DFT results

When the O 1s core level of InMgMoO4 in Imma (reference: IrO2, in space group 136) is calculated with r2SCAN meta-GGA, the binding energy from the valence band top is 530.39 eV, the binding energy shift is 0.39 eV, the initial state part of the shift is -1.05 eV and the screening part of the shift is 1.44 eV.

We ran r2SCAN meta-GGA on the Si 2p core level of zinc-blende GeSi (reference: silicon, in space group 227) and found that its binding energy from the valence band top is 99.21 eV, its binding energy shift is 0.42 eV, its initial state part of the shift is 0.58 eV and its screening part of the shift is -0.15 eV.

When BrCeClH in P6_3mc is calculated with r2SCAN+rVV10, the mean Bader charge (Ce) is 1.93 e, the mean Bader charge (H) is -0.58 e, the mean Bader charge (Br) is -0.64 e and the mean Bader charge (Cl) is -0.70 e.

We ran r2SCAN meta-GGA on Sr2FeScAsO3 in P4/nmm and found that its energy above hull is 0.0 meV/atom, its cohesive energy is 5.53 eV/atom and its density is 5.06 g/cm³.

We ran r2SCAN meta-GGA on AlLaMg14 in Amm2 and found that its electrons per atom (filled shells, La 5d) is 3.6, its band centre from the Fermi level (filled shells, La 5d) is -1.39 eV, its electrons per atom (filled shells, La 4f) is 0.1, its band centre from the Fermi level (filled shells, La 4f) is -1.11 eV, its electrons per atom (filled shells, Al 3p) is 3.2 and its band centre from the Fermi level (filled shells, Al 3p) is -2.18 eV.

When Ca2ZnWO6 in C2/m is calculated with r2SCAN meta-GGA, the gap slope with pressure is -10.0 meV/GPa, the calculated gap slope with log volume is 1.53 eV, the calculated least direct gap slope with log volume is 1.45 eV and the hydrostatic bulk modulus is 153 GPa.

We ran HSE06 hybrid DFT on Hg2SnTe4Zn in R3m and found that its volume is 36.2 Å³ per atom.

When a PtSe2/ZrSe3 van der Waals heterostructure is calculated with HSE06 with r2SCAN's spin-orbit shift, the calculated lower sheet's gap is 1.222 eV and the calculated upper sheet's gap is 1.741 eV.

We ran r2SCAN meta-GGA on LaMg2Ni9 in R-3m and found that its Curie temperature is 215 K, its mean field temperature is 270 K, its Curie Weiss temperature is 269 K and its magnon bandwidth is 561 meV.

When cubic gadolinium aluminate is calculated with r2SCAN meta-GGA, the volume is 10.2 Å³ per atom. When GdAlO3 (Pnma) is measured, the volume is 10.38 Å³/atom (295 K, diffraction).

When Se(O) in Ag5O4PSe in P4/nmm (under the most favorable growth conditions for the defect) is calculated with r2SCAN with HSE06 band edges, the formation energy with Fermi level at valence band top (charge 0) is 1.69 eV.

We ran r2SCAN+U on MgZnMnO4 in Imma and found that its energy above hull is 0.0 meV/atom and its density is 4.85 g/cm³.